When thallium aluminum fluoride (TlAlF₆) (P4₁22, no. 91) (temperature: 300) is calculated with self-consistent phonons (a learned potential corrected by r2SCAN, on DFT's structure as the potential relaxed it when warm), the vibrational entropy at 300 K by SCPH in a potential corrected to r2SCAN is 193.6 J/(mol K) and the degree of anharmonicity σ at 300 K from SCPH with a machine-learned potential corrected to r2SCAN, neglecting zero-point vibrations is 0.28.
When SrBiO2I (Cmcm) (temperature: 300) is calculated with self-consistent phonons (a learned potential corrected by r2SCAN, on DFT's structure as the potential relaxed it when warm), the vibrational entropy at 300 K by SCPH in a potential corrected to r2SCAN is 169.0 J/(mol K) and the onset temperature of phonon stability (SCPH, ML potential corrected to r²SCAN) is 0.0 K.
We ran self-consistent phonons (a learned potential corrected by r2SCAN+rVV10, on DFT's structure as the potential relaxed it when warm) on ZnC2N3 (C2/m) (temperature: 300) and found that its vibrational entropy at 300 K by SCPH in a potential corrected to r2SCAN is 126.0 J/(mol K).
We ran self-consistent phonons (a learned potential corrected by r2SCAN, on DFT's structure as the potential relaxed it when warm) on Ta3Ir3ZnSb2 (Imm2) (temperature: 300) and found that its vibrational entropy at 300 K by SCPH in a potential corrected to r2SCAN is 309.6 J/(mol K), its onset temperature of phonon stability (SCPH, ML potential corrected to r²SCAN) is 0.0 K and its degree of anharmonicity σ at 300 K from SCPH with a machine-learned potential corrected to r2SCAN, neglecting zero-point vibrations is 0.13.
We ran self-consistent phonons (a learned potential corrected by r2SCAN, on DFT's structure as the potential relaxed it when warm) on SrAlGeH (P3m1, no. 156) (temperature: 300) and found that its vibrational entropy at 300 K by SCPH in a potential corrected to r2SCAN is 101.6 J/(mol K) and its onset temperature of phonon stability (SCPH, ML potential corrected to r²SCAN) is 0.0 K.
We ran self-consistent phonons (a learned potential corrected by r2SCAN, on DFT's structure as the potential relaxed it when warm) on tetragonal CaWO₄ (temperature: 300) and found that its vibrational entropy at 300 K by SCPH in a potential corrected to r2SCAN is 122.4 J/(mol K) and its onset temperature of phonon stability (SCPH, ML potential corrected to r²SCAN) is 0.0 K. Measurements on it find a standard entropy of 126.4 J/(mol K) (298.15 K, evaluated compilation).
When zinc molybdenum nitride (ZnMoN₂) (P6₃/mmc, no. 194) (temperature: 300) is calculated with self-consistent phonons (a learned potential corrected by r2SCAN, on DFT's structure as the potential relaxed it when warm), the vibrational entropy at 300 K by SCPH in a potential corrected to r2SCAN is 70.8 J/(mol K) and the onset temperature of phonon stability (SCPH, ML potential corrected to r²SCAN) is 0.0 K.
We ran self-consistent phonons (a learned potential corrected by r2SCAN+rVV10, on DFT's structure as the potential relaxed it when warm) on Na2LiPr3Cl12 (P1) (temperature: 300) and found that its vibrational entropy at 300 K by SCPH in a potential corrected to r2SCAN is 630 J/(mol K) and its degree of anharmonicity σ at 300 K from SCPH with a machine-learned potential corrected to r2SCAN, neglecting zero-point vibrations is 0.32.
We ran self-consistent phonons (a learned potential corrected by r2SCAN, on DFT's structure as the potential relaxed it when warm) on potassium zinc antimonide (KZnSb) (P6₃/mmc, no. 194) (temperature: 300) and found that its vibrational entropy at 300 K by SCPH in a potential corrected to r2SCAN is 129.0 J/(mol K), its onset temperature of phonon stability (SCPH, ML potential corrected to r²SCAN) is 0.0 K and its degree of anharmonicity σ at 300 K from SCPH with a machine-learned potential corrected to r2SCAN, neglecting zero-point vibrations is 0.23.